Calculated properties

## Sc5Ga2Sb2 (Cmce, no. 64)
r2SCAN meta-GGA results
total magnetic moment per atom: 0.10 Bohr magnetons per atom

## ScVSi (P4/nmm, no. 129)
GGA-PBEsol results
total magnetic moment per atom: 0.11 Bohr magnetons per atom

## NaAlP2S6 (Fdd2, no. 43)
r2SCAN meta-GGA results
total magnetic moment per atom: 0.00 Bohr magnetons per atom

## ordered Hf0.5Ti0.5I2.5Br0.5 (Cm, no. 8), 1 + 1 superlattice
rev-vdW-DF2 results
remark: doubtful: the k-mesh, or the interpolation on it, may be too coarse
total magnetic moment per atom: 0.10 Bohr magnetons per atom

## cubic SmH2
GGA-PBEsol results
total magnetic moment per atom: 1.97 Bohr magnetons per atom

## CaFeRuB2 (I-4m2)
r2SCAN meta-GGA results
total magnetic moment per atom: 0.39 Bohr magnetons per atom

## Pd2TaGa (Fm-3m, no. 225)
r2SCAN meta-GGA results
total magnetic moment per atom: 0.00 Bohr magnetons per atom

## MnRuIrAl (F-43m, no. 216)
r2SCAN meta-GGA results
total magnetic moment per atom: 0.00 Bohr magnetons per atom

## FeTa2TeS5 (Cm, no. 8)
HSE06 hybrid DFT results
total magnetic moment per atom: 0.25 Bohr magnetons per atom

## Sr3SiO (Pnma, no. 62)
PBE0 results
total magnetic moment per atom: 0.00 Bohr magnetons per atom

## α-TiPd
vdW-DF-cx results
total magnetic moment per atom: 0.00 Bohr magnetons per atom

## BaSrLaAlS5 (Ima2)
HSE06 hybrid DFT results
total magnetic moment per atom: 0.00 Bohr magnetons per atom

## BiTiSe2 (P2/c, no. 13)
r2SCAN meta-GGA results
total magnetic moment per atom: 0.00 Bohr magnetons per atom

## RbGeVCl6 (P312, no. 149), (11-20) slab, 6.5 Å film
HSE06 hybrid DFT results
total magnetic moment per atom: 0.22 Bohr magnetons per atom

## CePdP (P6_3/mmc, no. 194)
r2SCAN meta-GGA results
total magnetic moment per atom: 0.34 Bohr magnetons per atom

## MnFeAl2 (P4/mmm, no. 123)
r²SCAN-L results
total magnetic moment per atom: 0.63 Bohr magnetons per atom
experiment: MnFeAl2 (alloy, Pm-3m): saturation moment per atom = 0.4725 μB (5 K, vibrating sample magnetometry)

## La2CuRhO6 (P2_1/m, no. 11)
r2SCAN meta-GGA results
total magnetic moment per atom: 0.00 Bohr magnetons per atom

## CaPb2RuO6 (R-3)
r2SCAN meta-GGA results
total magnetic moment per atom: 0.20 Bohr magnetons per atom

## L12-ordered Mn3Ir
r²SCANh results
total magnetic moment per atom: 1.01 Bohr magnetons per atom

## Zr3Zn3O (Fd-3m)
r²SCAN+rVV10 results
total magnetic moment per atom: 0.05 Bohr magnetons per atom

## V2FeNi (P4/mmm, no. 123)
r2SCAN meta-GGA results
total magnetic moment per atom: 0.42 Bohr magnetons per atom

## Rb8Li8Mg7TiO16 (P1)
r2SCAN meta-GGA results
total magnetic moment per atom: 0.00 Bohr magnetons per atom

## SrRhBr6 (R-3m, no. 166)
r2SCAN meta-GGA results
total magnetic moment per atom: 0.13 Bohr magnetons per atom

## BaZrSnO5 (Cm, no. 8)
r2SCAN meta-GGA results
total magnetic moment per atom: 0.00 Bohr magnetons per atom

## ordered Sr1.5Ca0.5Cu (C2/m, no. 12)
r2SCAN meta-GGA results
total magnetic moment per atom: 0.05 Bohr magnetons per atom

## CuFe2SnC2O4F12 (C2/c, no. 15)
r²SCAN+rVV10 results
total magnetic moment per atom: 0.05 Bohr magnetons per atom

## full-Heusler ScNi2Sn
r2SCAN meta-GGA results
total magnetic moment per atom: 0.00 Bohr magnetons per atom

## LaFe4Al8 (I4/mmm, no. 139), -0.75% biaxial strain in the (001) plane
GGA-PBEsol results
total magnetic moment per atom: 0.42 Bohr magnetons per atom

## hcp Co, +2% uniaxial strain along [1-100], other dimensions held
r2SCAN meta-GGA results
total magnetic moment per atom: 1.75 Bohr magnetons per atom
experiment: unstrained Co (P63/mmc): saturation moment per atom = 1.72 μB (single crystal, Magnetization curves down to 2.4 K)

## MnFeRuGa (Cm)
r2SCAN meta-GGA results
total magnetic moment per atom: 0.00 Bohr magnetons per atom

## V2W8Mo2O35 (P1, no. 1)
r²SCAN+rVV10 results
total magnetic moment per atom: 0.00 Bohr magnetons per atom

## Sc3CrO6 (R-3)
GGA-PBEsol results
remark: in its own antiferromagnetic order
total magnetic moment per atom: 0.00 Bohr magnetons per atom